Calculated properties

triclinic C26H32B2N2P2 [No. 2] was studied in DFT-HSE06, where its calculated minimum direct band gap equals 4.92 eV and its calculated band-gap energy (incl. SOC) equals 4.89 eV.
orthorhombic Zr2Ge [No. 70] was studied in DFT-r2SCAN, where its G-modulus equals 89.3 GPa and its modulus of elasticity equals 217 GPa.
Within DFT-r2SCAN, rhombohedral RuAcRa2O6 [No. 148] is found to have a formation energy relative to the convex hull of 0.0 meV/atom, an energy of cohesion of 5.53 eV per atom, a calculated density of 8.65 g/cm^3 and a formation energy with SOC of -2.548 eV per atom.
Within DFT-r2SCAN, cubic TlEr [No. 221] is found to have a V/N of 26.1 A^3/atom. As measured, it has a volume of 25.64 Å³/atom (diffraction).
Within PET-MAD-S 1.6 (machine-learned potential), monoclinic Sn3In3Ir4 [No. 10] is found to have a bulk modulus B of 133 GPa.
Within DFT-PBEsol, rhombohedral Ti4MgC3N2 [No. 166] is found to have a G-modulus of 181 GPa and a modulus of elasticity of 435 GPa.
The V_Cl defect in monoclinic iodine(III) chloride [No. 14] (crystallographic site 4e, x/a = 0.29, y/b = 0.08, z/c = 0.32) was studied in r2SCAN+rVV10 with HSE06 band edges, where its E_ZPL (hole capture, initial charge -1) equals 1.57 eV, its structural relaxation energy after a defect of charge -1 captures a hole equals 0.47 eV, its avg. phonon energy (h⁺ capture at q = -1) equals 17 meV, its HR factor S, lower limit (h⁺ capture, charge state -1) equals 27.3, its crossing-point barrier for nonradiative multiphonon hole capture by the center in charge state -1 equals 0.65 eV and its Eem (radiative h⁺ capture, initial charge -1) equals 1.10 eV.
Within DFT-PBEsol, tetragonal PbRh2Cr [No. 139] (biaxially strained by -1% in the (001) plane) is found to have a 589 nm reflectivity of 65.25 %, an optical constant n at 589 nm of 4.010, a k (589 nm) of 4.590, an optical constant n at 193 nm of 1.584 and a k (193 nm) of 1.952.
The (12-32) surface of rhombohedral AlMg15Te8Se8 [No. 160] was studied in DFT-r2SCAN (remark: perhaps lowered by a distortion), where its surface energy per unit area equals 0.56 J/m2.
Within PBEsol+DMFT at 600 K with a fixed double counting, cubic W7Ti [No. 229] is found to have a magnetic-ion character at the poorer band edge in DMFT, set to 0 if gapless or if a wide band determines the gap of 0.00 %.
tetragonal ZnPbTe2 [No. 123] was studied in PET-OMat-S (machine-learned potential), where its V/N equals 28.1 A^3/atom.
Within DFT-r2SCAN, monoclinic CoY2Ge3 [No. 8] is found to have a N_4d(EF) of Y in states/(eV·Y atom) of 0.57, a N_3d(EF) of Co in states/(eV·Co atom) of 0.81, a N_4s(EF) of Ge in states/(eV·Ge atom) of 0.035 and a N_4p(EF) of Ge in states/(eV·Ge atom) of 0.24.
Within DFT-r2SCAN, tetragonal Zn4CsAs3 [No. 123] is found to have a formation energy relative to the convex hull of 0.0 meV/atom, an energy of cohesion of 2.30 eV per atom and a calculated density of 5.52 g/cm^3.
ThNiSiH [P3m1] was studied in DFT-r2SCAN, where its zz component of the Th electric-field-gradient tensor in its principal axis system equals 0.08 ×10²¹ V/m², its thorium electric field gradient (EFG) asymmetry parameter equals 0.00, its magnitude of the Th quadrupole coupling constant equals 5.69 MHz, its highest nuclear quadrupole resonance frequency of thorium equals 1.71 MHz, its zz component of the Ni electric-field-gradient tensor in its principal axis system equals 2.58 ×10²¹ V/m² and its nickel electric field gradient (EFG) asymmetry parameter equals 0.00.
monoclinic In2F3 [No. 12] was studied in DFT-r2SCAN, where its elastic modulus c46 equals -2.7 GPa.
A (110)-oriented film of CuAgLa2 (~8 Å thick, outermost Ag replaced by Li) was studied in DFT-r2SCAN, where its DOS within ~0.2 eV of EF equals 0.989 states/eV per atom.